First-principles data

- NbRhPt4 (#12): r2SCAN meta-GGA average volume per atom 15 Å^3/atom
- Ag3RhF6 (#69): HSE06 hybrid DFT theoretical band gap Eg 2.5 eV
- K2MgMnF6 (#123): r²SCAN+U spacing between the uppermost valence band and the next one of like spin 0.08 eV
- HfTa2Ga2 (#127): r2SCAN meta-GGA nearest-neighbour Ga–Ga distance 2.48 angstrom, minimum tantalum–gallium bond distance d_min 2.65 angstrom, minimum hafnium–gallium bond distance d_min 2.78 angstrom
- Y3N2 (#62): r2SCAN meta-GGA mass per unit volume 5.35 g cm⁻³, energy above the convex hull of competing phases 42 meV/atom, cohesive energy (E_coh) 5.91 eV/atom, electronic density of states at the Fermi level N(EF) 0.32 per eV per atom
- CsSn2Cl6 (#225): r²SCAN+rVV10 E_form -1.4 eV/atom
- K2NaVF6 (#166): HSE06 hybrid DFT electronic part of the relative permittivity (εel) 2.04, refractive index (RI) 1.43, refractive index anisotropy (Δn) 0.003, reflectance in the transparent region below the gap 0.031, optical polarizability 8.76 Å³ per formula unit
- ScNi5 (#191), (21-31)-oriented surface: r2SCAN meta-GGA workfunction 4.4 eV
- NiPdAl2 (P4/mmm): r2SCAN meta-GGA λ at the reflectance dip 560 nm, reflectivity at the dip 29 %
- Mg6AlBi (Amm2): r2SCAN meta-GGA compression modulus 44 GPa
- In2AlPAs2 (#156), under 3 GPa: MS1 harmonic mean of the directional hole effective masses 0.176 m0
- SiGe(001)/Au interface: r²SCAN with HSE06 band edges n-type Schottky barrier 0.852 eV, p-type Schottky barrier 0.183 eV
- MgZnSe2 (P3m1): HSE06 hybrid DFT E_form -1.1 eV/atom
- Pt8InGa2 (C2/m): r2SCAN meta-GGA real part of the relative permittivity at 633 nm -6.7, absorptive part ε2 of the complex permittivity for 633 nm light 21
- NbNi3 (#194): DFT (PBEsol) E_form -0.3 eV/atom [measured: NbNi3 (Pmmn): formation enthalpy = -130 kJ/mol (by calorimetry)]
- TiP-type HfAs: r2SCAN meta-GGA rms atomic displacement of hafnium per Cartesian direction at 0 K 0.031 angstrom, rms atomic displacement of arsenic per Cartesian direction at 0 K 0.036 angstrom
- Zr3Tc2Au (P4/mmm): r2SCAN meta-GGA λ at the reflectance dip 590 nm, reflectivity at the dip 50 %
- Ag3BiCd2O6 (C2/m): r²SCAN with spin–orbit coupling (remark: The undoped crystal's own electrons and holes change the coefficient by 10 μV/K or more up to 10²¹ per cm³ at 300 K, up to 10²¹ at 600 K and up to 10²¹ at 900 K, and the second set's often at heavier doping and lower temperature too. Those values, of which some even have their sign reversed, hang on the overlap, and on giving electrons and holes the same relaxation time. r2SCAN can close a real gap. HSE06 gives these bands a gap of 0.76 eV) electrical conductivity divided by relaxation time (undoped, third-best conducting axis, 300 K) 4.0 ×10¹⁸ per Ω m s, electrical conductivity divided by relaxation time (undoped, third-best conducting axis, 600 K) 8.0 ×10¹⁸ per Ω m s, electrical conductivity divided by relaxation time (undoped, third-best conducting axis, 900 K) 12 ×10¹⁸ per Ω m s
- EuSnF7 (#4), Mössbauer signal from 151Eu nuclei: r2SCAN meta-GGA Eu isomer shift relative to EuF3 1.8 mm/s
- Mg6ZnGa (#69), substitutional gold on the magnesium site (Au_Mg) (next to 2 Ga, 8 Mg and 2 Zn), 1 in every 24 substituted: HSE06 hybrid DFT DOS near EF (about ±0.4 eV) 0.349 states/eV per atom
- CsB3H3 (Fm-3m), neutral Cu interstitial, 28-atom cell, from the pure elements: HSE06 hybrid DFT (remark: doubtful: it includes the strain energy of another functional's geometry) E_f 3.9 eV
- Cr(110) on Sr2TiO4(001) (K2NiF4 structure): r²SCAN+rVV10 with HSE06 band edges n-type Schottky barrier 0.132 eV
- Ce2Ni3Os (#166): r2SCAN meta-GGA g(EF) 1.09 per eV per atom
- Ge5S4Te (#166): HSE06 hybrid DFT E_form -0.1 eV/atom
- TiZr3S6Se2 (R-3m): DFT (PBEsol) R at 589 nm 44.52 %, real refractive index (589 nm) 2.585, imaginary refractive index (589 nm) 2.405, real refractive index (193 nm) 1.671, imaginary refractive index (193 nm) 1.741
- NbFeNi (#74): r2SCAN meta-GGA compression modulus 190 GPa
- Hf2V3Rh (#166): r2SCAN meta-GGA g(EF) 0.44 per eV per atom
- TaNb2ReS8 (P-6m2): DFT-LDA DOS near EF (about ±0.4 eV) 0.639 states/eV per atom
- BaYAgSe3 (#63): r²SCAN+rVV10 (remark: without LO-TO splitting) highest phonon wavenumber at q = 0 (without LO–TO splitting) 196 cm-1
- Ca2OsO6 (#136): r2SCAN meta-GGA mh (∥ ab) 3.1 m0, hole eff. mass (c direction) 3.2 m0
- a-As44S38In18: r²SCAN with HSE06's shift (remark: a learned potential made the glass; this method failed a lab check: Tauc gap, between like materials) theoretical Eg (Tauc) 1.307 eV
- trigonal V6C5: r2SCAN meta-GGA maximum phonon frequency 826 cm-1, DOS-weighted average phonon frequency ωav 455 cm-1, Debye temperature θD from the average phonon frequency 873 K, largest frequency gap in the phonon band structure 145 cm-1, zero-point vibrational energy (ZPVE) 84.6 meV/atom, specific heat at constant volume at 298 K 0.506 J g⁻¹ K⁻¹